Calculated properties

Compound; Space group; Case; Functional; Remark; Result; experimental value
rock-salt NbN; -; -; HSE06+D3; -; bulk elastic modulus 372 GPa; bulk modulus = 319 GPa (on a polycrystal)
MgBiSbF8; Cm; -; r²SCAN+D3(BJ); -; lowest ω_opt(Γ) (< 0 if imaginary) 92.30 cm^-1; -
ZrNi4In; F-43m; -; r2SCAN; -; mean atomic volume 13.5 Å3/atom; -
BaCuSb3; Cmcm; -; r²SCAN+rVV10; -; "free-carrier plasma energy without interband screening 5.18 eV; unscreened plasma energy (minimum over polarisation directions) 1.42 eV; lowest volume plasmon energy Ep 12.82 eV; LSPR quality factor −ε′/ε″ (λ = 633 nm) 0.16; solar absorptance of an opaque sample 41 %"; -
ErNiSi2; Cmcm; -; r2SCAN; metallic, and in good metals electrons carry most of the heat; "B/G 1.89; vl 5.59 km/s; transverse sound velocity 3.12 km/s; average elastic wave velocity vm 3.47 km/s; Debye temperature (ΘD) 412 K; minimum lattice thermal conductivity 1.0 W/mK"; -
FeGe2; I4/mcm; -; PBE0; -; spin magnetic moment μS on the iron atom 2.65 μB; ordered moment = 1.2 μB (tetragonal Al2Cu type, for Fe)
Y6ZnS4; Cmcm; -; r2SCAN; -; "yttrium 4d occupation number per atom 2.2; EF-referenced center of mass of the occupied Y 4d partial DOS -2.86 eV; zinc 3d occupation number per atom 9.9; EF-referenced center of mass of the occupied Zn 3d partial DOS -7.07 eV; sulfur 3p occupation number per atom 4.6; EF-referenced center of mass of the occupied S 3p partial DOS -5.40 eV"; -
TiNbVIr; F-43m; -; r2SCAN; -; "iridium 5d occupation number per atom 7.8; EF-referenced center of mass of the occupied Ir 5d partial DOS -3.64 eV"; -
PdPt14Sb; Cmmm; -; r2SCAN; -; DOS(EF) 1.05 per eV per atom; -
SrAgP; P63/mmc; Va_{Sr} center, in the growth environment that most promotes this defect; r²SCAN with HSE06 band edges; -; "defect formation energy at the valence band maximum (q = 0) 1.20 eV; defect formation energy at the valence band maximum (q = -1) 1.21 eV; defect formation energy at the valence band maximum (q = -2) 1.23 eV"; -
CrMnRuSi; Imm2; -; r2SCAN; -; "energy of cohesion 4.69 eV atom⁻¹; ρ 7.60 g/cm^3"; -
O'-form P2O5(100) surface; -; -; r²SCAN+rVV10; -; E_vac − E_VBM 9.92 eV; -
Sc3Hf2B4C2H2; R-3m; -; r2SCAN; -; "ρ 6.77 g/cm^3; signed distance to the hull of all other phases (positive above) 38 meV/atom; energy of cohesion 6.23 eV atom⁻¹; DOS at the Fermi level 0.17 per eV per atom"; -
Be3Mn4Si3O12Se; P-43n; -; r²SCAN+U; -; "average self-force constant of Be 255 N/m; average self-force constant of Mn 150 N/m; average self-force constant of Si 753 N/m; average self-force constant of O 327 N/m; average self-force constant of Se 115 N/m"; -
Mg2Pd6B; P4/mmm; -; r2SCAN; -; E_f -0.53 eV atom⁻¹; -
HfTiCu; P4/nmm; -; r2SCAN; -; net spin moment 0.00 Bohr magnetons per atom; -